* Li4MoO5 (space group P-1): r2SCAN volumetric heat capacity at 298 K in the harmonic approximation (r2SCAN) 3.49 MJ/(m³·K)
* InGaTeO6 (space group P312): a fit to the RPA's screening (on r²SCAN's bands) screening parameter μ 1.46 Å⁻¹
* intermetallic Mg6CdPb3 (space group #164): r2SCAN V/N 25.7 Å³ per atom
* perovskite thallium nickelate: r²SCAN+U density 9.63 g/cm^3, formation energy with respect to competing phases 43 meV/atom
* rubidium palladium hydride (Rb2PdH4) (space group #136): PBE formation energy per atom -0.29 eV per atom
* cadmium silicon phosphide chalcopyrite: r2SCAN CBM effective mass 0.36 m0
* Mn2CoSb (space group F-43m): PBE magnetic moment per atom 1.00 μB per atom [experiment: saturation moment per atom = 0.98 μB (polycrystal, 5 K, SQUID)]
* Li5Al3Si2P2 (space group P-4m2), carriers: holes: a calculation of masses (PBEsol's bands fitted to HSE06's, with spin-orbit coupling) HSE06 mean hole effective mass m_h* 0.38 m0, smallest eigenvalue of the HSE06 hole effective mass tensor 0.32 m0, m_h* in the heaviest direction (HSE06) 0.61 m0, valence-band DOS effective mass m_d* from HSE06 0.79 m0, assured valence-band density of states effective mass at the HSE06 level 0.79 m0, HSE06 hole complexity factor 3
* yttrium dibromide (YBr2) (space group #139): r²SCAN+rVV10 magnetic moment per atom 0.00 μB per atom
* WReAl2 (space group Pmma): r2SCAN density 12.00 g/cm^3, formation energy with respect to competing phases 18 meV/atom, cohesive energy 5.95 eV per atom, density of states at the Fermi level 0.22 per eV per atom
* B2 cobalt aluminide (space group #221), -2% [001] uniaxial strain: optB86b-vdW V/N 11.3 Å³ per atom
* cadmium zinc titanium oxide (CdZnTi2O6) (space group #146): r2SCAN highest zone-centre vibrational wavenumber excluding the longitudinal-optical (LO) shift 789 cm-1, wavenumber of the most intense Raman band in the 120–400 cm⁻¹ region 281 cm-1, differential Raman cross-section per unit volume of the most intense peak between 120 and 400 cm⁻¹ 1165.0 10⁻⁹ per cm and steradian, total Raman efficiency S_tot in the 120–400 cm⁻¹ window without LO lines 3102.8 10⁻⁹ per cm and steradian, peak area of the strongest Raman mode in the 120–400 cm⁻¹ region normalized to the area of the entire spectrum 24 %
* Ir3Sn overlayer on Ir(111) (+1% strain, 150 °C): RPBE harmonic vibrations ν_C–O (on-top CO) 2025 cm-1
* intermetallic MnNi2Pt (space group #123): r2SCAN V/N 12.6 Å³ per atom
* 3R-tantalum carbosulfide: r²SCAN+rVV10 density 9.12 g/cm^3, cohesive energy 7.19 eV per atom, density of states at the Fermi level 0.27 per eV per atom
* Hg4H2ClF2 (space group #2): r²SCAN+rVV10 minimum plasma energy over polarizations 0.30 eV, flat-surface solar absorptance 55 %, plasmonic FOM (−Re ε/Im ε) at 633 nm 1.39, R(633 nm) 43 %
* Pb2CdO2Cl2 (space group #12): r²SCAN+rVV10 magnetic moment per atom 0.00 μB per atom
* vanadium iron antimonide (VFeSb) (space group #216): PBEsol minimum optical phonon frequency ω_min at the Γ point (imaginary modes negative) 223.1 cm-1, isotropic average of the lattice thermal conductivity tensor at 300 K 24.00 W/m-K, directionally averaged lattice thermal conductivity at 300 K without isotope scattering 24.24 W/m-K [experiment: thermal conductivity = 13 W/(m K) (300 K)]
* MgTi2Rh2Sn2 (space group I-42d), gap: G0W0, wavelength: 589, thickness: 30: r²SCAN with independent particles and G0W0's gap, where absorption reaches 1 per μm (remark: by direct transitions alone, 0.27 eV above the indirect gap) photon energy at which the absorption coefficient reaches 1 μm⁻¹ 1.28 eV
* C15 LuFe2 (space group #227): PBE density 10.46 g/cm^3, formation energy with respect to competing phases -50 meV/atom, cohesive energy 4.82 eV per atom, density of states at the Fermi level 0.96 per eV per atom
* NaZn4As3 (space group R-3m): r2SCAN high-frequency relative permittivity 12.05, min. optical phonon freq. (Γ point) 37 cm-1, highest Γ-point phonon frequency including LO–TO splitting 255 cm-1
* YZr2S4 (space group C2/m): r²SCAN, from the optical spectrum ħω_p (Drude) 4.53 eV
* cesium ruthenium tungsten oxide (CsRuWO6) (space group #74): r2SCAN V/N 14.9 Å³ per atom
* cesium actinium chloride (CsAcCl4) (space group #141), ISPIN = 1: PBE V/N 34.7 Å³ per atom
* Hg2STe (space group #160): PBEsol V/N 29.9 Å³ per atom
* sodium vanadium tungsten oxide (NaV2WO8) (space group #3): r²SCAN+U density 5.24 g/cm^3
* Ag7Ge2Cl11 (space group #12): r2SCAN calculated band gap 1.30 eV
* K2AgAsCl6 (space group #225): r²SCAN+rVV10 formation energy per atom -1.40 eV per atom
* hcp Cd (space group P63/mmc), at 1 GPa: WC electronic density of states near the Fermi level (within about 0.2 eV) 0.222 states/eV per atom, ⟨v_F⟩ 14.18 10⁵ m/s
* Na3BaSrN (space group P21/m): r2SCAN density 2.38 g/cm^3, formation energy with respect to competing phases 10 meV/atom, cohesive energy 2.28 eV per atom, density of states at the Fermi level 0.42 per eV per atom
* WB2O6 (space group #5): r2SCAN density 4.53 g/cm^3, formation energy with respect to competing phases 45 meV/atom, cohesive energy 6.55 eV per atom
* Al3Sb2P (space group #119): HSE06 calculated smallest valence-to-conduction band gap at the same k-point 1.524 eV